r2SCAN gives CuIn2Se4 (space group I-4) a total magnetic moment per atom of 0.00 μ_B/atom.
r2SCAN+rVV10 gives Li1 Pu2 Rb1 Se4 (space group Cmcm) a total magnetic moment per atom of 0.00 μ_B/atom.
r2SCAN predicts that LaAl4 (space group I4/mmm) has a resistivity ρ_a at T = 300 K of 26 micro-ohm cm and a resistivity ρ_c at T = 300 K of 20 micro-ohm cm.
PBEsol gives Ca2 Ga1 O6 Pt1 (space group R-3) (at a pressure of 8 GPa) a lowest q = 0 optical phonon frequency ν_opt (minus sign if imaginary) of 66.19 cm⁻¹.
r2SCAN+rVV10 and r2SCAN predicts that AgIn5Te4Se4 (space group P-42m) has an elastic constant C11 of 45.6 GPa, an elastic constant C12 of 29.0 GPa, an elastic constant C13 of 24.0 GPa, an elastic constant C33 of 37.7 GPa, an elastic constant C44 of 18.5 GPa and an elastic constant C66 of 23.7 GPa.
r2SCAN gives Cr4 Ge1 N2 Sn1 (space group P-6m2) a main component V_zz of the EFG tensor at N of -0.14 ×10²¹ V/m², an electric field gradient asymmetry η at the nitrogen nucleus of 0.00, an abs(C_Q) for N of 0.069 MHz and a highest N NQR frequency of 0.052 MHz.
r2SCAN predicts that Pu2 Zn17 (space group R-3m) has a heat of formation of -0.22 eV atom⁻¹.
PBEsol+DMFT predicts that Ca1 Co1 Ge2 Ni1 (space group I-4m2) has a largest long-lived d-shell local moment in the paramagnetic state of 0.351 μB, a maximum instantaneous local moment of a d shell of 1.421 μB and a quasiparticle mass enhancement of 1.440.
r2SCAN gives Am6 Mo1 O12 (space group R-3) a spontaneous magnetization of 1.52 T and a spin polarization P at the Fermi energy of 100 %.
r2SCAN+U predicts that Co1 F4 Li1 (space group P21/c) has a largest sphere-integrated spin magnetic moment of 3.09 μB and an energy difference E_non-AM − E_AM between the most stable non-altermagnetic and altermagnetic orders of -0.5 meV per magnetic atom. As measured, it has an ordered moment of 3.62 μB (for Co, at 2 K, by neutron diffraction, on a powder).
r2SCAN gives V3Rh on GaAs(110) a specific interface energy γ_i of 1.06 J m-2.
r2SCAN gives Ga2 Ge1 Rh1 (space group Cmcm) an elastic constant C44 of 52.0 GPa and an elastic constant C55 of 59.6 GPa.
r2SCAN+rVV10 with HSE06 band edges predicts that a film of NdCd(100) (Pm-3m) on Si3N4(10-10) (P63/m) (remark: this method failed a lab check: a barrier's change between two metals on one substrate; 4f levels left out) has an electron Schottky barrier of 3.22 eV and a hole Schottky barrier of 2.57 eV.
r2SCAN gives ordered Cd0.5Mg0.5Se (space group P4/mmm) (in the CdMgS2 lattice) a mean density of states in a window of roughly ±0.2 eV centred on E_F of 0.050 states/eV per atom.
r2SCAN+rVV10 gives Br5 F1 Hf1 Rb2 (space group I4mm) an in-plane (ab) electron effective mass of 1.0 mₑ.
HSE06 predicts that Hf2AlC MAX phase has a heat of formation of -0.80 eV atom⁻¹.
HSE06 gives Cl3 K1 Na2 (space group P-3m1) a calculated band gap of 6.37 eV.
r2SCAN+rVV10 with HSE06 band edges predicts that a substitutional Ga impurity at the Be site in Be1 H4 O4 P2 (space group P41212) (equilibrated with the crystal's decomposition phases) has a formation energy at the VBM for charge state +1 of -2.25 eV, a formation energy at the VBM for charge state 0 of 2.24 eV and a formation energy at the VBM for charge state -1 of 7.07 eV.
phonons at Γ and the response to a field (r2SCAN+rVV10) predicts that ordered Cd0.25Zn0.75Sb2 (space group P21) (temperature: 600, bands: hse06, carriers: electrons, doping: 19) has a static dielectric constant used in AMSET of 13.5 and an effective polar optical phonon energy of 17 meV.
r2SCAN+rVV10 with HSE06 band edges predicts that a Sr vacancy in Ca2 Se3 Sr1 (space group P-3m1) has an emission FWHM at 300 K for electron capture in charge state -1 of 0.38 eV.
PBEsol+DMFT at 600 K with a fixed double counting predicts that Nb1 Se3 (space group P21/m) has a magnetic-ion character at the poorer band edge in DMFT, set to 0 if gapless or if a wide band determines the gap of 0.00 %.
r2SCAN+D4 predicts that ordered Al0.8Ga0.2N (space group Immm) (-2.4% biaxial strain parallel to (001)) has a lowest q = 0 optical phonon frequency ν_opt (minus sign if imaginary) of 182.9 cm⁻¹, a direction-averaged optical dielectric constant of 5.000 and an orientationally averaged refractive index in the long-wavelength limit of 2.236.
r2SCAN predicts that Ba2 Si1 Sn1 Zn2 (space group P-6m2) has a main component V_zz of the EFG tensor at Ba of -3.97 ×10²¹ V/m², an electric field gradient asymmetry η at the barium nucleus of 0.00, an abs(C_Q) for Ba of 22.7 MHz, a highest Ba NQR frequency of 11.3 MHz, a main component V_zz of the EFG tensor at Sn of -3.93 ×10²¹ V/m² and an electric field gradient asymmetry η at the tin nucleus of 0.00.
r2SCAN+SOC gives Mn1 O3 Ra1 (space group P63/mmc) a Mn orbital moment for magnetization along the c axis of -0.009 μB and a Mn orbital magnetic moment (spin quantization axis along b) of -0.011 μB.